lead fluoride (PbF$_2$) (No. 225), pressure: 20 GPa by PET-OMAD-S (machine-learned potential) → incompressibility 167 GPa; vs measured: PbF2 (cubic, Fm-3m) at ambient pressure: bulk modulus = 63 GPa (296 K, adiabatic)
C1 N2 Sn1 (No. 166) by DFT-PBE → reciprocal of the direction-averaged inverse hole effective mass 0.363 m0
strontium nickel nitride (SrNiN) (No. 131) by linear response in r2SCAN → EPC constant λ calculated with r2SCAN 0.07
lithium uranium nitride (LiUN$_2$) (No. 141) by DFT-PBE → formation energy per atom -1.19 eV/atom
MnP-type PtSi by DFT-PBEsol → V/N 14.9 Å³ per atom; vs measured: volume = 14.79 Å³/atom (diffraction)
B1 N5 Sr2 (No. 12) by DFT (r2SCAN) → formation energy per atom -0.80 eV/atom
ZrPt3 (P63/mmc) by PW91 → theoretical VBM–CBM gap 0.00 eV
K5Mo11O31 (P2) by r2SCAN+U → ρ$_{calc}$ 4.71 g/cm^3, ΔE vs. competing phases 55 meV/atom, electronic DOS g(E$_F$) 0.04 per eV per atom
ordered Ba$_{0.25}$Sr$_{0.75}$ (No. 225) by DFT (r2SCAN) → ρ$_{calc}$ 2.87 g/cm^3, ΔE vs. competing phases 16 meV/atom, electronic DOS g(E$_F$) 1.24 per eV per atom
zincblende PbS by DFT-PBEsol → formation energy per atom -0.30 eV/atom; vs measured: PbS (Fm-3m): formation enthalpy = -100.4 kJ/mol (298 K)
gold oxide (Au$_2$O$_3$) (No. 43), (010) surface, film thickness 12.8 Å by DFT-PBE → theoretical E$_g$^dir 0.291 eV
SrCu2O4 (I41/a) by DFT-PBE → net spin moment 0.00 μB/atom
calcite-type GaBO$_3$ by PET-OMAD-S (machine-learned potential) (remark: without LO-TO splitting) → highest phonon wavenumber at q = 0 (without LO–TO splitting) 1223 1/cm
Hf1 Mo1 O7 Te1 (No. 156), NSP calculation by DFT (r2SCAN) → ρ$_{calc}$ 5.75 g/cm^3, cohesive energy 5.66 eV/atom
Cs-K-Tl-Pb compound CsKTl$_2$Pb$_2$ (No. 99) by a learned potential, at 300 K with vibrations, on a structure that the potential relaxed and DFT didn't → V(300 K) from an ML potential including phonons 38.25 Å³ per atom
ordered Rb$_{0.5}$K$_{0.5}$Sn$_2$ (No. 216), compare: mixture by DFT (LDA) → volume in the local-density approximation 29.62 Å³ per atom, E$_{form}$ calculated within the LDA -0.239 eV/atom